Crystal	Symmetry	System	lab value	Theory	Remark	Result
CrB₂	P6₃/mmc	-	CrB2 (hexagonal, P6/mmm): standard entropy = 32.9 J/(mol K) (298 K)	r²SCAN	-	vibrational entropy at 50 K 0.3 J/(mol K); vibrational entropy at 100 K 2.7 J/(mol K); vibrational entropy at 200 K 15.0 J/(mol K); vibrational entropy at 298 K 29.7 J/(mol K); vibrational entropy at 600 K 68.1 J/(mol K); vibrational entropy at 1000 K 102.6 J/(mol K)
HfTiCo₂Pd₂In₂	P4/nmm	superlattice with a 2 + 2 repeat	-	PBEsol+DMFT	-	coefficient of the T-linear term in the electronic heat capacity 35.872 mJ/(mol K²)
Ca2ZnAsP	Cmc21	-	-	r²SCAN	-	vibrational entropy at 50 K 13.5 J/(mol K); vibrational entropy at 100 K 50.0 J/(mol K); vibrational entropy at 200 K 115.0 J/(mol K); vibrational entropy at 298 K 160.0 J/(mol K); vibrational entropy at 600 K 244.0 J/(mol K); vibrational entropy at 1000 K 307.0 J/(mol K)
CoRhSn₄	C2/c	-	-	r²SCAN	-	formation energy relative to the convex hull 137 meV/atom; cohesive energy 3.94 eV atom⁻¹; density of states at the Fermi level 0.29 per eV per atom; unrenormalised electronic heat capacity coefficient 4.14 mJ/(mol K²); D_calc 8.29 g/cm³; ΔE_f with SOC -0.064 eV atom⁻¹
MnAu3Zn2	P4/mmm	-	-	r²SCAN	-	formation energy relative to the convex hull 10 meV/atom; cohesive energy 3.00 eV atom⁻¹; density of states at the Fermi level 0.29 per eV per atom; unrenormalised electronic heat capacity coefficient 4.08 mJ/(mol K²); D_calc 13.49 g/cm³; ΔE_f with SOC -0.268 eV atom⁻¹
1T-NbSe2	P-3m1	-	NbSe2 (2H, P63/mmc): Sommerfeld coefficient = 18.51 mJ/(mol K²)	PBEsol+DMFT	-	coefficient of the T-linear term in the electronic heat capacity 4.701 mJ/(mol K²)
LaY₂Co₂B₂C₃	I4/mmm	-	-	PBEsol+DMFT	-	coefficient of the T-linear term in the electronic heat capacity 19.07 mJ/(mol K²)
La₂Ir₄CuSb₃	P4̄m2	-	-	r²SCAN	-	formation energy relative to the convex hull 19 meV/atom; cohesive energy 5.47 eV atom⁻¹; density of states at the Fermi level 0.31 per eV per atom; unrenormalised electronic heat capacity coefficient 7.3 mJ/(mol K²); D_calc 11.81 g/cm³; ΔE_f with SOC -0.661 eV atom⁻¹
Ca₃CeMn₄O₁₂	Pm	-	-	r²SCAN+U	-	formation energy relative to the convex hull 11 meV/atom; density of states at the Fermi level 0.15 per eV per atom; unrenormalised electronic heat capacity coefficient 6.8 mJ/(mol K²); D_calc 5.13 g/cm³
Cu₁₂GaSi₃	P4/mmm	-	-	r²SCAN	-	formation energy relative to the convex hull 30 meV/atom; cohesive energy 4.03 eV atom⁻¹; density of states at the Fermi level 0.26 per eV per atom; unrenormalised electronic heat capacity coefficient 9.9 mJ/(mol K²); D_calc 8.10 g/cm³
LaAuZn₃	Cmcm	-	-	r²SCAN	-	formation energy relative to the convex hull 11 meV/atom; cohesive energy 2.86 eV atom⁻¹; density of states at the Fermi level 0.79 per eV per atom; unrenormalised electronic heat capacity coefficient 9.35 mJ/(mol K²); D_calc 8.86 g/cm³; ΔE_f with SOC -0.517 eV atom⁻¹
Sr₂NbWN₅	Cmc2₁	-	-	r²SCAN	-	vibrational entropy at 50 K 18.0 J/(mol K); vibrational entropy at 100 K 58.5 J/(mol K); vibrational entropy at 200 K 135.9 J/(mol K); vibrational entropy at 298 K 198.9 J/(mol K); vibrational entropy at 600 K 332.1 J/(mol K); vibrational entropy at 1000 K 441.0 J/(mol K)
Ce₂CoIn₈	P4/mmm	-	Sommerfeld coefficient = 1000 mJ/(mol K²) (a lower bound, at 2 K, by relaxation calorimetry, on a single crystal)	r²SCAN	-	formation energy relative to the convex hull 0.0 meV/atom; cohesive energy 3.31 eV atom⁻¹; density of states at the Fermi level 0.51 per eV per atom; unrenormalised electronic heat capacity coefficient 13.3 mJ/(mol K²); D_calc 7.87 g/cm³
Ti₂Co₆B(111) surface	Fm3̄m	8.4 Å thick	-	PBEsol+DMFT	-	coefficient of the T-linear term in the electronic heat capacity 35.478 mJ/(mol K²)
InGaSb₂	P3m1	-	-	PET-OMAD-S (machine-learned potential)	-	minimum optical phonon frequency ω_min at the Γ point (imaginary modes negative) 34.00 1/cm; mean linear expansion coefficient α at 300 K 2.877 ppm/°C; linear thermal expansivity normal to the c-axis at 300 K 8.575 ppm/°C; CTE ∥ c at 300 K -8.518 ppm/°C; Grüneisen constant γ at 300 K 0.298; heat capacity at constant pressure (300 K) 96.28 J/(mol K)
Hf2Ti2PdCu	Cmmm	1 + 1 superlattice	-	PBEsol+DMFT	-	coefficient of the T-linear term in the electronic heat capacity 8.502 mJ/(mol K²)
Ni₆InO₈	Fm3̄m	-	-	PBEsol+DMFT	-	coefficient of the T-linear term in the electronic heat capacity 101.53 mJ/(mol K²)
CeTh₂PuS₄	P2/m	-	-	r²SCAN	-	cohesive energy 6.01 eV atom⁻¹; density of states at the Fermi level 0.57 per eV per atom; unrenormalised electronic heat capacity coefficient 10.80 mJ/(mol K²); D_calc 8.69 g/cm³; ΔE_f with SOC -2.120 eV atom⁻¹
wakefieldite (YVO₄)	-	element: O	heat capacity = 115 J/(mol K) (zircon, 298 K)	harmonic phonons in HSE06 (as a correction to r²SCAN's)	-	first phononic band gap edge ratio ω_top/ω_bottom from HSE06 (1 when there is no gap) 1.5; zero-point vibrational energy calculated with HSE06 73.5 meV/atom; vibrational entropy at 298 K (HSE06) 114.0 J/(mol K); C_V (298 K, harmonic, HSE06) 109.8 J/(mol K); O-projected mean phonon frequency ⟨ω⟩ from HSE06 438 1/cm; ⟨F⟩_O (HSE06) 252 N/m
CeTb₃N₄	P2/c	-	-	r²SCAN	-	formation energy relative to the convex hull 4 meV/atom; density of states at the Fermi level 0.41 per eV per atom; unrenormalised electronic heat capacity coefficient 7.76 mJ/(mol K²); D_calc 9.17 g/cm³
YScIr2Ga4	Amm2	-	-	r²SCAN	-	formation energy relative to the convex hull 50 meV/atom; cohesive energy 5.02 eV atom⁻¹; density of states at the Fermi level 0.58 per eV per atom; unrenormalised electronic heat capacity coefficient 10.96 mJ/(mol K²); D_calc 9.47 g/cm³; ΔE_f with SOC -0.801 eV atom⁻¹
Ca4Pt3Au	P4/mmm	-	-	r²SCAN	-	formation energy relative to the convex hull 33 meV/atom; cohesive energy 4.52 eV atom⁻¹; density of states at the Fermi level 0.21 per eV per atom; unrenormalised electronic heat capacity coefficient 4.00 mJ/(mol K²); D_calc 9.10 g/cm³; ΔE_f with SOC -0.863 eV atom⁻¹
Ba₂AuSi₂	C2/m	-	-	r²SCAN	-	formation energy relative to the convex hull 68 meV/atom; cohesive energy 3.96 eV atom⁻¹; density of states at the Fermi level 0.47 per eV per atom; unrenormalised electronic heat capacity coefficient 5.50 mJ/(mol K²); D_calc 6.07 g/cm³; ΔE_f with SOC -0.602 eV atom⁻¹
Ti₃ZrC₄	P6̄m2	-	-	PBEsol+DMFT	-	coefficient of the T-linear term in the electronic heat capacity 2.808 mJ/(mol K²)
La₂RhPd	P2₁/m	-	-	r²SCAN	-	formation energy relative to the convex hull 5 meV/atom; cohesive energy 5.18 eV atom⁻¹; density of states at the Fermi level 0.60 per eV per atom; unrenormalised electronic heat capacity coefficient 5.68 mJ/(mol K²); D_calc 8.20 g/cm³
amorphous Si65Ge35 oxide	-	-	-	r²SCAN+rVV10	a learned potential made the glass	vibrational entropy at 300 K 1.90 k_B per atom; phonon zero-point energy 96.1 meV/atom
RhGe₂Te₂Se₂	C2/m	-	-	r²SCAN+rVV10	-	formation energy relative to the convex hull 84 meV/atom; cohesive energy 3.76 eV atom⁻¹; density of states at the Fermi level 0.32 per eV per atom; unrenormalised electronic heat capacity coefficient 5.25 mJ/(mol K²); D_calc 6.52 g/cm³; ΔE_f with SOC -0.280 eV atom⁻¹
LaNiB₃O₇	Cmme	-	-	r²SCAN+U	-	vibrational entropy at 50 K 6 J/(mol K); vibrational entropy at 100 K 28 J/(mol K); vibrational entropy at 200 K 85 J/(mol K); vibrational entropy at 298 K 143 J/(mol K); vibrational entropy at 600 K 293 J/(mol K); vibrational entropy at 1000 K 430 J/(mol K)
Hf3NiP	Cmcm	-	-	PBEsol+DMFT	-	coefficient of the T-linear term in the electronic heat capacity 5.735 mJ/(mol K²)
a-Ge₁₀Sb₂₉Se₆₁	-	-	-	r²SCAN+rVV10	a learned potential made the glass	vibrational entropy at 300 K 5.23 k_B per atom; phonon zero-point energy 23.8 meV/atom
La₂ScIr₄As₃	P4̄m2	-	-	r²SCAN	-	formation energy relative to the convex hull 134 meV/atom; cohesive energy 5.86 eV atom⁻¹; density of states at the Fermi level 0.45 per eV per atom; unrenormalised electronic heat capacity coefficient 10.5 mJ/(mol K²); D_calc 11.46 g/cm³; ΔE_f with SOC -0.943 eV atom⁻¹
ZrAl₂Si	I4/mmm	-	-	r²SCAN	-	minimum optical phonon frequency ω_min at the Γ point (imaginary modes negative) 102.7 1/cm; mean linear expansion coefficient α at 300 K 11.04 ppm/°C; linear thermal expansivity normal to the c-axis at 300 K 8.102 ppm/°C; CTE ∥ c at 300 K 16.93 ppm/°C; Grüneisen constant γ at 300 K 1.723; heat capacity at constant pressure (300 K) 91.64 J/(mol K)